Computed values

Fe4CoPt3 in I4/mmm / r²SCAN+SOC / magnetocrystalline anisotropy constant: 6.92 MJ/m³ / magnetocrystalline anisotropy (MCA): 0.92 meV per magnetic atom / magnetocrystalline anisotropy field μ₀H_A: 10 T / magnetic hardness parameter √(K/(μ₀M_s²)): 1.75 / theoretical limit of the magnetic energy product (BH)_max: 567 kJ/m³ / spin magnetization μ₀M: 1.69 T
Sn2H3CPO3Cl2 in P-1, (010) surface, ending in H over H, HC and SnPOCl, from the bulk band edges / r²SCAN+rVV10 / surface ionization energy: 5.8 eV
Li2CdSiO4 in Pmn2_1 / r²SCAN / average volume per atom: 11 Å³/atom [experimental value: Li2CdSiO4 (Pnma): volume 11.11 Å³/atom (diffraction)]
Zr2WAu in P4/mmm / SCAN / N(E) within ~0.2 eV of EF: 0.724 states/eV per atom / mean Fermi velocity ⟨vF⟩: 4.377 10⁵ m/s
Ba4Se3Cl in I4/mmm / r²SCAN+rVV10 / unscreened Drude plasma energy: 2.89 eV / minimum unscreened plasma energy over polarizations: 2.72 eV / energy of the lowest-lying plasmon: 1.42 eV / transparency window width above the plasmon energy: 1.89 eV / solar absorptance of an opaque sample: 69 % / daylight transmittance of a 10 nm film: 97 %
Nb2Ir2GaBi in I-42d / r²SCAN / me*: 0.33 m_e
Fr2Mn3Cl8 in C2/m / r²SCAN+U+rVV10 / E_hull: 73 meV per atom / density: 3.70 g cm⁻³ / energy of formation including the spin-orbit interaction: -1.810 eV atom⁻¹
YScCu in Pnma / r²SCAN / average QTAIM charge of Y: 1.37 e / average QTAIM charge of Sc: 1.23 e / average QTAIM charge of Cu: -2.60 e
Rb2NbTe2S in P-1 / r²SCAN+rVV10 / Te 5p orbital occupancy per atom: 4.8 / Te 5p-band center vs. VBM (occupied states): -1.65 eV / S 3p orbital occupancy per atom: 4.6 / S 3p-band center vs. VBM (occupied states): -3.36 eV
ZnCoF6 in R-3 / r²SCAN+U / modulus of rigidity (G): 34.7 GPa / elastic modulus (E): 82.4 GPa / Poisson's ratio: 0.19 / density: 4.40 g cm⁻³ / incompressibility K: 39.6 GPa / universal elastic anisotropy (AU): 2.2
CsLiCu2Br4 in I222 / r²SCAN (remark: without LO-TO splitting) / highest phonon wavenumber at q = 0 (without LO–TO splitting): 306 cm-1
Hf3Sn in P63/mmc / HSE / average volume per atom: 22 Å³/atom
Ti(SO4)2 in C2/m / r²SCAN+rVV10 / magnitude of the S quadrupole coupling constant: 8.58 MHz / highest NQR transition frequency for S: 4.31 MHz
TaTiRu10 in Imm2 / HSE / N(E) within ~0.4 eV of EF: 0.820 states/eV per atom
Zr7P4 in C2/m / GGA-PBEsol / r.m.s. band velocity at the Fermi level: 0.22 ×10⁶ m/s / ħω_ln: 18 meV / λ-weighted rms phonon frequency √⟨ω²⟩: 23 meV / λ⟨ω²⟩: 190 meV² / phonon energy ħω where cumulative λ(ω) reaches λ/2: 19 meV / highest phonon energy ħω_max: 50 meV
Ba2EuMoO6 in Fm-3m / r²SCAN / enthalpy of formation: -2.9 eV atom⁻¹